| Compound | Symmetry | Case | Functional | Remark | Result | experimental value |
|---|---|---|---|---|---|---|
| WTiSe4 | P-6m2 | - | GGA-PBEsol | - | electronic density of states near the Fermi level (within about 0.2 eV) 0.250 states/eV per atom | - |
| Ag3Sb | P-3m1 | - | optB86b-vdW | - | electronic density of states near the Fermi level (within about 0.2 eV) 0.316 states/eV per atom | - |
| ZrNbN2 | P-6m2 | - | LDA | - | electronic density of states near the Fermi level (within about 0.2 eV) 0.368 states/eV per atom; mean carrier speed at the Fermi energy 4.386 10⁵ m/s | - |
| HfNbN | P3m1 | on the lattice of HfMoN | r²SCAN | - | electronic density of states near the Fermi level (within about 0.2 eV) 0.218 states/eV per atom; mean carrier speed at the Fermi energy 4.200 10⁵ m/s; free-carrier plasma energy averaged over all directions 2.996 eV; ωp (basal plane) 2.861 eV; c-axis Drude plasma frequency 3.249 eV; mean ρ0 × λ over crystal directions 27.38 10⁻¹⁶ Ω m² | - |
| Rb2OsCl3Br3 | Fmm2 | on the lattice of K2OsCl3Br3 | GGA-PBE | - | electronic density of states near the Fermi level (within about 0.2 eV) 0.533 states/eV per atom; spin polarization near the Fermi level -99.75 %; largest on-site spin moment 1.457 μB | - |
| hexagonal tungsten carbide | - | - | LDA (VWN) | - | electronic density of states near the Fermi level (within about 0.2 eV) 0.150 states/eV per atom; free-carrier plasma energy averaged over all directions 3.383 eV; ωp (basal plane) 3.431 eV; c-axis Drude plasma frequency 3.285 eV; mean ρ0 × λ over crystal directions 24.01 10⁻¹⁶ Ω m²; bulk resistivity × MFP, basal plane 22.73 10⁻¹⁶ Ω m² | - |
| epsilon-tantalum nitride | P-62m | at 6 GPa | LDA | - | electronic density of states near the Fermi level (within about 0.2 eV) 0.093 states/eV per atom | - |
| (110) NbRuCoAl surface | P4mm | 4.3 Å film | GGA-PBEsol | doubtful | electronic density of states near the Fermi level (within about 0.2 eV) 0.831 states/eV per atom | - |
| Ga3P2Sb | P3m1 | on the lattice of Ga3P2As | GGA-PBEsol | - | electronic density of states near the Fermi level (within about 0.2 eV) 0.050 states/eV per atom | - |
| β-lithium aluminide | - | at 20 GPa | revPBE | doubtful | electronic density of states near the Fermi level (within about 0.2 eV) 0.150 states/eV per atom | - |
| TaRu3 | Pm-3m | - | r²SCAN | - | electronic density of states near the Fermi level (within about 0.2 eV) 1.073 states/eV per atom; mean carrier speed at the Fermi energy 4.924 10⁵ m/s | - |
| ScPt | Pm-3m | on the lattice of ScRu | GGA-PBE | - | electronic density of states near the Fermi level (within about 0.2 eV) 0.594 states/eV per atom; mean carrier speed at the Fermi energy 7.518 10⁵ m/s | - |
| scandium arsenide | Fm-3m | on the lattice of ScS | GGA-PBEsol | - | electronic density of states near the Fermi level (within about 0.2 eV) 0.138 states/eV per atom; Hill shear modulus 75.12 GPa; Young's modulus (Voigt–Reuss–Hill average) 195.1 GPa; elastic stiffness coefficient c11 386.1 GPa; elastic stiffness coefficient c12 48.94 GPa; elastic stiffness coefficient c44 40.67 GPa | - |
| CsCl-type CaTl | Pm-3m | - | vdW-DF | - | electronic density of states near the Fermi level (within about 0.2 eV) 0.543 states/eV per atom; mean carrier speed at the Fermi energy 8.805 10⁵ m/s | - |
| crednerite CuMnO2 | - | +1.8% shear strain between [001] and [010] | GGA-PBEsol | not the ground state | electronic density of states near the Fermi level (within about 0.2 eV) 0.110 states/eV per atom; spin polarization near the Fermi level 37.44 %; largest on-site spin moment 3.630 μB; strain energy per atom 0.350 meV per atom; stress in shear 0.526 GPa | unstrained CuMnO2 (C2/m): ordered moment = 3.03 μB (for Mn, 4 K, neutron powder diffraction) |
| Ti2ZrC3 | P-3m1 | - | LDA | - | electronic density of states near the Fermi level (within about 0.2 eV) 0.152 states/eV per atom | - |